Calculated properties

When tetragonal barium molybdate is calculated with LDA, the volume is 16 Å³/atom. Experimentally, it has a volume of 16.67 Å³/atom (298 K, diffraction).